{"compound": "WLuO4", "space_group": "P2/c", "system": "T = 300 K", "method": "r2SCAN+U", "Λ_median of heat-carrying phonons [nm]": 34, "median vg (heat carriers) [km/s]": 2.6, "median τph (heat carriers) [ps]": 12}
{"compound": "zirconium disulphide", "space_group": "R-3m", "system": "-1% (0001) biaxial strain", "method": "PBE0", "calculated band gap Eg [eV]": 2.2, "expt.": "unstrained ZrS2 (phase not stated): band gap 1.7 eV (bulk)"}
{"compound": "amorphous Ga0.57In0.43O1.5", "method": "r2SCAN with HSE06's shift", "remark": "a learned potential made the glass", "index of refraction at 633 nm": 2.004}
{"compound": "MoNaRb2F6", "space_group": "Fm-3m", "method": "r2SCAN+U shifted to the HSE06 gap", "energy at which direct absorption first reaches 10 per micrometre [eV]": 8.34, "direct-transition absorption coefficient α(589 nm) [per μm]": 0.00, "limiting efficiency of a 0.5-micrometre-thick solar cell based on the direct absorption spectrum [%]": 0.0}
{"compound": "Ba2SbAs3P2", "space_group": "P1", "method": "DFT (r2SCAN)", "me* [m_0]": 0.43}
{"compound": "Ga4Ag8Sr", "space_group": "I4/mmm", "method": "DFT (r2SCAN)", "ΔEf [eV atom⁻¹]": -0.1}
{"compound": "Ni2PdFe2Mn (110)", "space_group": "P4mm", "system": "t_film = 3.7 Å", "method": "DFT (r2SCAN)", "remark": "doubtful", "electron spin polarization in an energy window around EF [%]": -58.33}
{"compound": "InAl2P2N", "space_group": "I-4m2", "method": "DFT (PBEsol)", "C13 [GPa]": 77.11, "C33 [GPa]": 105.5, "C44 [GPa]": 51.25, "polycrystalline Poisson's ratio ν (Hill average)": 0.304, "Vickers hardness (empirical model) [GPa]": 6.646, "isotropic aggregate VP [km/s]": 6.380}
{"compound": "AgRb2F5", "space_group": "P4/mmm", "method": "DFT (r2SCAN)", "largest phonon frequency in the Brillouin zone [cm^-1]": 579, "maximum longitudinal phonon frequency at the Gamma point [cm^-1]": 579, "DOS-weighted average phonon frequency ωav [cm^-1]": 186, "Debye temperature θD from the average phonon frequency [K]": 357, "maximum phonon gap width Δω_max [cm^-1]": 54, "phonon zero-point energy EZP [meV/atom]": 34.6}
{"compound": "GeTe2O6", "space_group": "P2_1/c", "system": "H interstitial", "method": "r2SCAN with HSE06 band edges", "transition level ε(0/+) measured from the VBM [eV]": 3.61, "donor ionization energy (0/+) [eV]": 1.77, "acceptor ionization energy (−/0) [eV]": 3.92, "transition level ε(−/0) measured down from the CBM [eV]": 1.45}
{"compound": "MgZn2Se3", "space_group": "Cc", "method": "DFT (r2SCAN)", "refractive index for light polarized along the b axis": 2.354, "refractive index with the optical electric field at polar angle 73° from the z-axis and azimuthal angle 0° from the x-axis": 2.355, "refractive index with the optical electric field at polar angle 17° from the z-axis and azimuthal angle 180° from the x-axis": 2.365}
{"compound": "P63/mmc Hf(0001) on P4/nmm WO3(001)", "method": "r2SCAN+rVV10", "shortest interatomic distance across the interface [Å]": 1.99, "interface dipole potential [eV]": -1.27}
{"compound": "Nb4SnGeC2", "space_group": "P-6m2", "method": "DFT (r2SCAN)", "average Bader charge of Nb [e]": 1.33, "average Bader charge of Sn [e]": -0.67, "average Bader charge of Ge [e]": -0.92, "average Bader charge of C [e]": -1.87}
{"compound": "TlYTe2", "space_group": "R-3m", "method": "r2SCAN+rVV10", "compression modulus [GPa]": 36}
{"compound": "Rh2BaSi9", "space_group": "C2/c", "method": "HSE06 with spin–orbit coupling", "S (undoped, 300 K) [μV K⁻¹]": 219, "S (undoped, 600 K) [μV K⁻¹]": 127, "S (undoped, 900 K) [μV K⁻¹]": 79}
{"compound": "PbTa3", "space_group": "Cmcm", "method": "hybrid DFT (HSE06)", "frequency of the lowest Γ-point optical mode (negative values denote imaginary frequencies) [cm^-1]": 41.20}
{"compound": "rock-salt GaTe", "space_group": "Fm-3m", "method": "DFT (r2SCAN)", "compression modulus [GPa]": 54, "expt.": "GaTe (C2/m): bulk modulus 36.1 GPa (high-pressure diffraction)"}
{"compound": "Co5V3TiScLi3Ge5", "space_group": "Imm2", "method": "r2SCAN+rVV10", "maximum local magnetic moment [μB]": 1.73, "Js [T]": 0.00, "abs(P(EF)) [%]": 18, "min(E_non-FM) − EFM [meV per magnetic atom]": -4}
{"compound": "B-type samarium sesquioxide", "method": "hybrid DFT (HSE06)", "remark": "4f levels left out", "calculated band gap Eg [eV]": 5.3, "expt.": "Sm2O3 (B-form, C2/m): optical gap 5.04 eV (film, 298 K, UV absorption edge)"}
{"compound": "CrK3Rb3Br8", "space_group": "C2/m", "method": "r2SCAN+U+rVV10", "ΔE_hull [meV/atom]": 40, "calculated density [g/cm^3]": 3.09}
{"compound": "Zr(10-10) [P6_3/mmc] on a ZnO2H2(101) [P2_12_12_1] substrate", "method": "r2SCAN+rVV10", "shortest interatomic distance across the interface [Å]": 1.97, "interface dipole potential [eV]": 0.378}
{"compound": "MnCo4Ga3", "space_group": "R-3m", "system": "Al substituting for Ga (14-fold site), 1 in 12", "method": "DFT (PBEsol)", "density of electronic states g(E) within roughly 0.4 eV on either side of the Fermi level [states/eV per atom]": 0.621, "total magnetic moment per cell [μB]": 18.01, "maximum local spin moment [μB]": 2.941}
{"compound": "Bi2Sn5In2", "space_group": "C2/m", "method": "r2SCAN+rVV10", "worst-axis resistivity scaling figure of merit ρ0 × λ [×10⁻¹⁶ Ω m²]": 17.7}
{"compound": "Ga2BaSb2O7", "space_group": "R32", "method": "DFT (r2SCAN)", "high-frequency dielectric constant ε∞": 3.37, "refr. index": 1.84, "n_max − n_min": 0.125, "below-bandgap Fresnel reflectance": 0.087, "electronic polarizability volume [Å³ per formula unit]": 22.9, "maximum polar LO phonon wavenumber [cm^-1]": 921}
{"compound": "HT-clinoenstatite magnesium metasilicate", "system": "hole carriers", "method": "r2SCAN with spin–orbit coupling", "highest power factor normalised by the relaxation time at room temperature [×10¹⁰ W/(m K² s)]": 7.1, "highest power factor normalised by the relaxation time at 600 K [×10¹⁰ W/(m K² s)]": 10, "highest power factor normalised by the relaxation time at 900 K [×10¹⁰ W/(m K² s)]": 11}
{"compound": "Li2HfTiIr2Ge2", "space_group": "P-4m2", "method": "DFT (r2SCAN)", "ΔE_hull [meV/atom]": 4, "atomisation energy per atom [eV atom⁻¹]": 5.33, "calculated density [g/cm^3]": 11.09, "SOC-corrected formation energy [eV atom⁻¹]": -0.799}
{"compound": "Ga3Ba4Ge", "space_group": "Pmm2", "method": "r2SCAN+D3(BJ)", "density of electronic states g(E) within roughly 0.4 eV on either side of the Fermi level [states/eV per atom]": 0.805}
{"compound": "C18H32MnN2O8P2 (001)", "space_group": "P-1", "system": "terminated by H (out of HPO) over N (out of H2N), C, H (out of C3H3), C, CH, C, C and 2 H, from the bulk band edges", "method": "r2SCAN+rVV10", "surface electron affinity χ [eV]": 3.5}
{"compound": "TiAsTe", "space_group": "Immm", "system": "mobile electrons", "method": "HSE06 with spin–orbit coupling", "highest power factor normalised by the relaxation time at room temperature [×10¹⁰ W/(m K² s)]": 7.4, "highest power factor normalised by the relaxation time at 600 K [×10¹⁰ W/(m K² s)]": 24, "highest power factor normalised by the relaxation time at 900 K [×10¹⁰ W/(m K² s)]": 40}
{"compound": "AgCuY2", "space_group": "P4/mmm", "method": "DFT (r2SCAN)", "unscreened Drude plasma energy [eV]": 5.12, "first (lowest) plasmon energy [eV]": 11.75, "−ε′/ε″ (633 nm)": 0.53, "solar energy absorption of an opaque layer [%]": 39, "visible transmittance T_vis at a film thickness of 10 nm [%]": 51, "hyperbolic window width [eV]": 0.00}
{"compound": "VBa2O4 (001)", "space_group": "P2_1/c", "system": "terminated by Ba over O", "method": "r2SCAN+U", "remark": "The ionisation energy lies outside the usual range, so it may be wrong", "on-site magnetic moment μ of the outermost V atoms [μB]": 0.67}
{"compound": "Zn3Pd2Ni2", "space_group": "R-3m", "method": "DFT (r2SCAN)", "V/N [A^3/atom]": 13}